First-principles data

Br1 Cl1 I4 Rb2 W1 (I4mm, No. 107)
functional: optB88-vdW
remark: doubtful: it includes the strain energy of another functional's geometry
ΔHf: -1.18 eV/atom

Cs3 H5 Mg1 (I4/mcm, No. 140)
functional: r2SCAN
ΔHf: -0.32 eV/atom

Fe1 Ge1 Ti1 (P-62m, No. 189)
functional: r2SCAN
ΔHf: -0.50 eV/atom

Ag1 Ba1 S3 Sc1 (Pnma, No. 62)
functional: r2SCAN
ΔHf: -1.78 eV/atom

Li3 Mo2 Na1 O12 Tc2 (Pn-3, No. 201)
functional: r2SCAN+U
ΔHf: -2.01 eV/atom

Pd1 Sb1 U1 (P63/mmc, No. 194)
functional: r2SCAN
ΔHf: -0.74 eV/atom

K3 Na1 Se8 Sn3 (P4/nbm, No. 125)
functional: HSE06
ΔHf: -0.87 eV/atom

K2LiAs (R3m)
functional: r2SCAN
ΔHf: -0.53 eV/atom

Cs1 Nb1 Se4 Tl2 (I-42m, No. 121)
functional: vdW-DF-cx
ΔHf: -0.85 eV/atom

Ge2 La1 Te1 Y2 (Pmmn, No. 59)
functional: r2SCAN
ΔHf: -1.18 eV/atom

K2 Se3 Ti1 (C2/c, No. 15)
functional: r2SCAN+rVV10
ΔHf: -1.45 eV/atom

As1 Co1 Ge1 Pt1 (P3m1, No. 156)
functional: r2SCAN
ΔHf: -0.25 eV/atom

Co2 W1 Zn1 (P4/mmm, No. 123)
functional: PBEsol
ΔHf: -0.05 eV/atom

C1 Fe4 Ga2 Mn2 (P4/mmm, No. 123)
functional: r2SCAN
ΔHf: -0.09 eV/atom

Mg1 Ta1 Zr1 (Cmme, No. 67)
functional: PET-OMAD-S (machine-learned potential)
ΔHf: 0.04 eV/atom

Ti3S4F (C2/m)
functional: r2SCAN+rVV10
ΔHf: -1.96 eV/atom

Au5 Cr1 (C2/m, No. 12)
functional: r2SCAN
ΔHf: -0.05 eV/atom

As4 Ga2 Si1 Zn1 (I-42m, No. 121)
functional: r2SCAN
ΔHf: -0.36 eV/atom

perovskite calcium metaplumbate
functional: MS-B86bl
remark: doubtful: it includes the strain energy of another functional's geometry
ΔHf: -1.60 eV/atom

C7H6CuIN4 (C2, No. 5)
functional: r2SCAN+rVV10
ΔHf: 0.02 eV/atom

alpha-lanthanum sulfide
functional: r2SCAN0
ΔHf: -2.67 eV/atom
measured: formation enthalpy = -1184 kJ/mol

Ge4 Mn4 Zr3 (Immm, No. 71)
functional: r2SCAN
ΔHf: -0.57 eV/atom

zinc-blende gallium arsenide
functional: r2SCAN
ΔHf: -0.45 eV/atom
measured: formation enthalpy = -71 kJ/mol (298 K, thermochemical tables)

Ir1 Mg1 P1 (Pnma, No. 62)
functional: r2SCAN+SOC
remark: doubtful: it includes the strain energy of another functional's geometry
ΔHf: -0.68 eV/atom